When AgIn5Te8 (space group F-43m) is calculated with r2SCAN+rVV10, the computed band gap with SOC is 0.00 eV. When AgIn5Te8 (alloy, I-42m) is measured, the band gap is 0.99 eV (UV-vis absorption).
When In9Ga2Sn (space group No. 47) is calculated with DFT (r2SCAN), the density of states within about 0.4 eV of the Fermi energy is 0.431 states/eV per atom.
We ran r2SCAN + SOC on AgNiTiS3 (space group No. 11) and found that its magnetocrystalline anisotropy constant is 0.19 MJ/m³ and its spin contribution to the magnetization is 0.09 T.
We ran r2SCAN+rVV10 on the (102) facet of CuHgZnAlTe4 (space group No. 82) and found that its specific surface energy is 0.44 J m⁻².
When the Ba/Cd2SeTe(001) interface is calculated with r2SCAN with HSE06 band edges (remark: this method failed a lab check: a barrier's change between two contacts on one III–V crystal; this method failed a lab check: a barrier's change between two nitrides or other such compounds on Si or Ge), the electron Schottky barrier is -0.229 eV and the hole Schottky barrier is 1.33 eV.
When In2AsPSe8 (space group No. 1) is calculated with rVV10, the lowest ω_opt(Γ) (< 0 if imaginary) is 34.32 1/cm.
We ran r2SCAN+rVV10 on CsAlP2Se3S4 (space group No. 5) and found that its energy above the ground-state hull is 2 meV/atom, its cohesive energy Ec is 3.60 eV atom⁻¹ and its volumetric mass density is 3.31 g cm⁻³.
We ran r2SCAN + SOC on Hf3Ni4Bi2Sb2 (space group I-42m) and found that its SOC-induced valence-band spin splitting is 49 meV, its k-linear spin-splitting coefficient of the valence band is 0.38 eV Å and its CB spin splitting is 0.00 meV.